First-principles data

TaNbMoWAs8 [Cm] by PET-OMAD-S (machine-learned potential) → shear modulus (Hill average) 80.04 GPa, Young's modulus (Hill average) 201.4 GPa, highest zone-centre vibration of the computed cell 279.8 cm⁻¹, energy of mixing from TaNbW2As8 and TaNbMo2As8 in the Cm structure -0.520 meV/atom, Poisson's ratio (Hill average) 0.258, longitudinal speed of sound in a polycrystal 5.142 km/s
ordered Ga₀.₅Al₀.₅N [R3m, No. 160], uniaxially strained by +1% along [11̄00] by PBEsol → shear modulus (Hill average) 110.9 GPa, Young's modulus (Hill average) 278.8 GPa, energy relative to the unstrained cell 0.944 meV/atom, uniaxial stress, positive in tension 2.972 GPa, Poisson's ratio (Hill average) 0.257
W₂TaN₃ [P6̄2m, No. 189] by MACE-MPA-0 (machine-learned potential) → shear modulus (Hill average) 175.7 GPa, Young's modulus (Hill average) 467.9 GPa, elastic constant C11 716.3 GPa, elastic constant C12 375.9 GPa, elastic constant C13 290.8 GPa, elastic constant C33 813.8 GPa
ordered AlSb₀.₂₅As₀.₇₅ [P4̄3m, No. 215] by PET-OMAD-S (machine-learned potential) → shear modulus (Hill average) 34.12 GPa, Young's modulus (Hill average) 86.52 GPa, highest zone-centre vibration of the computed cell 375.4 cm⁻¹, energy of mixing from AlAs and AlSb in the F-43m structure 21.96 meV/atom, Poisson's ratio (Hill average) 0.268, Vickers hardness (empirical estimate) 5.152 GPa
CsCl-type MoTa by PET-OMAD-S (machine-learned potential) → shear modulus (Hill average) 53.21 GPa, Young's modulus (Hill average) 147.5 GPa, elastic constant C11 315.0 GPa, elastic constant C12 164.9 GPa, elastic constant C44 42.16 GPa, Poisson's ratio (Hill average) 0.386
Co3NiSi8 [Pm-3m] by PET-OMAD-S (machine-learned potential) → shear modulus (Hill average) 81.89 GPa, Young's modulus (Hill average) 213.8 GPa, highest zone-centre vibration of the computed cell 406.7 cm⁻¹, energy of mixing from CoSi2 and NiSi2 in the Fm-3m structure -34.09 meV/atom, Poisson's ratio (Hill average) 0.305, longitudinal speed of sound in a polycrystal 7.591 km/s
ZnSiN₂ [R3̄m, No. 166] by PET-OMAD-S (machine-learned potential) → shear modulus (Hill average) 121.0 GPa, Young's modulus (Hill average) 314.1 GPa, elastic constant C11 532.2 GPa, elastic constant C12 144.8 GPa, elastic constant C13 113.2 GPa, elastic constant C33 523.8 GPa
KBrO₃ [R3m, No. 160] by PET-OMat-S (machine-learned potential) → shear modulus (Hill average) 8.21 GPa, Young's modulus (Hill average) 20.23 GPa, elastic constant C11 33.79 GPa, elastic constant C12 11.33 GPa, elastic constant C13 7.11 GPa, elastic constant C33 11.70 GPa
Sc₃Y₂N₅ [Immm, No. 71] by PET-MAD-S 1.6 (machine-learned potential) → shear modulus (Hill average) 136.7 GPa, Young's modulus (Hill average) 322.1 GPa, Poisson's ratio (Hill average) 0.178, longitudinal speed of sound in a polycrystal 8.362 km/s, transverse speed of sound in a polycrystal 5.233 km/s, elastic Debye temperature 734.9 K
CrLu₂CaO₆ [R3̄, No. 148] by MACE-MPA-0 (machine-learned potential) → shear modulus (Hill average) 53.37 GPa, Young's modulus (Hill average) 138.7 GPa, elastic constant C11 249.0 GPa, elastic constant C12 105.7 GPa, elastic constant C13 48.78 GPa, elastic constant C33 167.8 GPa
rock-salt RbBr [Fm-3m] by PBE → shear modulus (Hill average) 6.35 GPa, Young's modulus (Hill average) 16.16 GPa, elastic constant C11 27.08 GPa, elastic constant C12 4.29 GPa, elastic constant C44 4.20 GPa [experiment: shear modulus = 6.46 GPa, Young's modulus = 17 GPa (polycrystal, 298 K), C11 = 31.4 GPa (NaCl type, single crystal, 298 K), C12 = 5 GPa (cubic, single crystal, 300 K), C44 = 3.86 GPa (single crystal, 220 K)]
GaBP2 [R3m] by PET-OMAD-S (machine-learned potential) → shear modulus (Hill average) 65.89 GPa, Young's modulus (Hill average) 164.5 GPa, elastic constant C11 191.3 GPa, elastic constant C12 61.74 GPa, elastic constant C13 56.32 GPa, elastic constant C33 255.0 GPa
TiWN [P3m1] by MACE-MPA-0 (machine-learned potential) → shear modulus (Hill average) 41.48 GPa, Young's modulus (Hill average) 116.1 GPa, elastic constant C11 300.9 GPa, elastic constant C12 108.0 GPa, elastic constant C13 136.5 GPa, elastic constant C33 400.9 GPa
ordered Cd₀.₂Hg₀.₂Zn₀.₆S [R3m, No. 160] by SevenNet-0 (machine-learned potential) → shear modulus (Hill average) 20.67 GPa, Young's modulus (Hill average) 55.68 GPa, elastic constant C11 92.42 GPa, elastic constant C12 45.03 GPa, elastic constant C13 39.68 GPa, elastic constant C33 112.2 GPa
hexagonal graphite (C) by rev-vdW-DF2 → shear modulus (Hill average) 114.2 GPa, Young's modulus (Hill average) 276.7 GPa, elastic constant C11 1058 GPa, elastic constant C12 192.1 GPa, elastic constant C13 -4.62 GPa, elastic constant C33 42.27 GPa [experiment: shear modulus = 9.7 GPa (graphite, polycrystal, 298 K, isotropic graphite, extrapolated to zero porosity), Young's modulus = 1000 GPa (graphite, single crystal, whisker, tensile modulus along whisker axis), C11 = 1060 GPa (graphite, velocity of sound), C12 = 180 GPa (graphite, single crystal, 293 K), C13 = 15 GPa (graphite, velocity of sound), C33 = 36.5 GPa (graphite, velocity of sound)]
TaNaP₂ [R3̄m, No. 166] by SevenNet-l3i5 (machine-learned potential) → shear modulus (Hill average) 28.22 GPa, Young's modulus (Hill average) 74.48 GPa, elastic constant C11 108.3 GPa, elastic constant C12 45.06 GPa, elastic constant C13 54.00 GPa, elastic constant C33 96.77 GPa
cubic perovskite ZnKF₃ by PBEsol → shear modulus (Hill average) 36.74 GPa, Young's modulus (Hill average) 95.82 GPa, elastic constant C11 138.9 GPa, elastic constant C12 52.86 GPa, elastic constant C44 33.07 GPa [experiment: shear modulus = 39.2 GPa (perovskite, 295 K, Hill average of measured single-crystal constants, ultrasonic pulse), C11 = 134.5 GPa, C12 = 52.7 GPa, C44 = 38.1 GPa]
PbNi₃ [Pm3̄m, No. 221] by PBEsol → shear modulus (Hill average) 72.33 GPa, Young's modulus (Hill average) 189.8 GPa, elastic constant C11 241.7 GPa, elastic constant C12 132.1 GPa, elastic constant C44 87.10 GPa, Poisson's ratio (Hill average) 0.312
KLaTi2O6 [Amm2] by SevenNet-0+D3(BJ) (machine-learned potential) → shear modulus (Hill average) 69.79 GPa, Young's modulus (Hill average) 180.8 GPa, Poisson's ratio (Hill average) 0.295, longitudinal speed of sound in a polycrystal 6.846 km/s, transverse speed of sound in a polycrystal 3.691 km/s, elastic Debye temperature 536.0 K
Sc2InN3 [I4/mmm] by PET-OMAD-S (machine-learned potential) → shear modulus (Hill average) 122.3 GPa, Young's modulus (Hill average) 302.4 GPa, elastic constant C11 381.7 GPa, elastic constant C12 80.83 GPa, elastic constant C13 120.3 GPa, elastic constant C33 312.7 GPa
WAlC₂ [P6̄m2, No. 187] by PET-OMat-S (machine-learned potential) → shear modulus (Hill average) 85.82 GPa, Young's modulus (Hill average) 228.2 GPa, Poisson's ratio (Hill average) 0.330, longitudinal speed of sound in a polycrystal 6.374 km/s, transverse speed of sound in a polycrystal 3.213 km/s, elastic Debye temperature 472.1 K
RhPtRuAl3 [P4mm] by PET-OMat-S (machine-learned potential) → shear modulus (Hill average) 92.48 GPa, Young's modulus (Hill average) 238.8 GPa, elastic constant C11 285.5 GPa, elastic constant C12 159.6 GPa, elastic constant C13 120.8 GPa, elastic constant C33 339.9 GPa
SnGe₄Pb [I4̄m2, No. 119] by PET-OMAD-S (machine-learned potential) → shear modulus (Hill average) 21.82 GPa, Young's modulus (Hill average) 56.95 GPa, elastic constant C11 82.04 GPa, elastic constant C12 25.53 GPa, elastic constant C13 38.41 GPa, elastic constant C33 70.08 GPa
GaYScN₃ [P3m1, No. 156] by PET-OMAD-S (machine-learned potential) → shear modulus (Hill average) 72.46 GPa, Young's modulus (Hill average) 192.5 GPa, elastic constant C11 333.8 GPa, elastic constant C12 138.7 GPa, elastic constant C13 92.58 GPa, elastic constant C33 365.9 GPa